Computed values

[GGA-PBEsol] Ca2Al2Se5 (space group Ima2) (remark: without LO-TO splitting): top zone-centre optical mode = 363 1/cm
[GGA-PBEsol] TiZn2Sn (space group P4/mmm) (remark: without LO-TO splitting): top zone-centre optical mode = 261 1/cm
[r²SCAN] Co2NiPtRu2 (space group No. 123) (remark: without LO-TO splitting): top zone-centre optical mode = 248 1/cm
[BEEF-vdW] 2H-vanadium diselenide (remark: without LO-TO splitting): top zone-centre optical mode = 338 1/cm
[GFN1-xTB (tight binding)] MgPb3Se4 (space group No. 139) (remark: without LO-TO splitting): top zone-centre optical mode = 186 1/cm
[r²SCAN] Ca2CrMgN4 (space group No. 31) (remark: without LO-TO splitting): top zone-centre optical mode = 907 1/cm
[PET-OMat-S (machine-learned potential)] AlNb2Ni5 (space group No. 47) (remark: doubtful: it relaxed to a cell whose proportions differ from the given one's by over 8%; without LO-TO splitting): top zone-centre optical mode = 341 1/cm
[PET-OMAD-S (machine-learned potential)] Ag4Al (space group No. 71), 5 GPa (remark: without LO-TO splitting): top zone-centre optical mode = 234 1/cm
[GGA-PBEsol] Al2O6W (space group No. 162), 7.5 GPa (remark: without LO-TO splitting): top zone-centre optical mode = 891 1/cm
[GGA-PBEsol] BaH3Sn3Sr2Tl3 (space group No. 146) (remark: without LO-TO splitting): top zone-centre optical mode = 936 1/cm
[vdW-DF3-opt2] Br2ClRb3 (space group No. 164) (remark: without LO-TO splitting): top zone-centre optical mode = 140 1/cm
[PET-MAD-S 1.6 (machine-learned potential)] CaO5Sr4 (space group No. 12) (remark: without LO-TO splitting): top zone-centre optical mode = 428 1/cm
[r²SCAN] AlGa2N3 (space group No. 44) (remark: without LO-TO splitting): top zone-centre optical mode = 714 1/cm
[SevenNet-0 (machine-learned potential)] BiAlBr6 (space group R-3) (remark: without LO-TO splitting): top zone-centre optical mode = 247 1/cm
[PET-OMat-S (machine-learned potential)] Au3Ge (space group No. 44) (remark: without LO-TO splitting): top zone-centre optical mode = 178 1/cm
[GGA-PBEsol] AgBr3Fr4 (space group No. 65) (remark: without LO-TO splitting): top zone-centre optical mode = 77 1/cm
[PET-MAD-S 1.6 (machine-learned potential)] STeZn2 (space group No. 156) (remark: without LO-TO splitting): top zone-centre optical mode = 326 1/cm
[HSE] AsCoRh2 (space group No. 139) (remark: without LO-TO splitting): top zone-centre optical mode = 254 1/cm
[rVV10] BiSbTe3 (space group No. 10), 1.5 GPa (remark: without LO-TO splitting): top zone-centre optical mode = 150 1/cm; vs observed: BiSbTe3 (alloy, R-3m) at ambient pressure: highest zone-centre phonon = 155.5 cm⁻¹ (Raman)
[HSEsol] BiCo4Ga2Nb4Sb (space group No. 82) (remark: without LO-TO splitting): top zone-centre optical mode = 304 1/cm
[HSE] SiSn (space group P63mc), -1% biaxial strain in the (0001) plane (remark: without LO-TO splitting): top zone-centre optical mode = 364 1/cm
[MACE-MPA-0 (machine-learned potential)] CdPtW (space group No. 129) (remark: without LO-TO splitting): top zone-centre optical mode = 156 1/cm
[r²SCAN] Ag3As2O8Sc (space group No. 12) (remark: without LO-TO splitting): top zone-centre optical mode = 855 1/cm
[r²SCAN] LaInSi (space group P63/mmc) (remark: without LO-TO splitting): top zone-centre optical mode = 313 1/cm
[rVV10] C20H8S2 (space group No. 14), 1.5 GPa (remark: without LO-TO splitting): top zone-centre optical mode = 3138 1/cm
[PET-OMAD-S (machine-learned potential)] Ge3SiSn4 (space group No. 156) (remark: without LO-TO splitting): top zone-centre optical mode = 344 1/cm
[r2SCAN+U] brownmillerite-type AlMnO5Sr2 (remark: without LO-TO splitting): top zone-centre optical mode = 813 1/cm
[r2SCAN+rVV10] Ag2BaSSiTe3 (space group No. 8) (remark: without LO-TO splitting): top zone-centre optical mode = 503 1/cm
[r2SCAN+D3(BJ)] NbReMo2Se8 (space group Pmm2) (remark: without LO-TO splitting): top zone-centre optical mode = 332 1/cm
[r²SCAN] AgHfS4Sc (space group No. 74) (remark: without LO-TO splitting): top zone-centre optical mode = 367 1/cm
[GGA-PBEsol] CdMgSTe (space group Pmm2) (remark: without LO-TO splitting): top zone-centre optical mode = 320 1/cm
[r²SCAN] Ag2CaGeS4 (space group No. 23) (remark: without LO-TO splitting): top zone-centre optical mode = 387 1/cm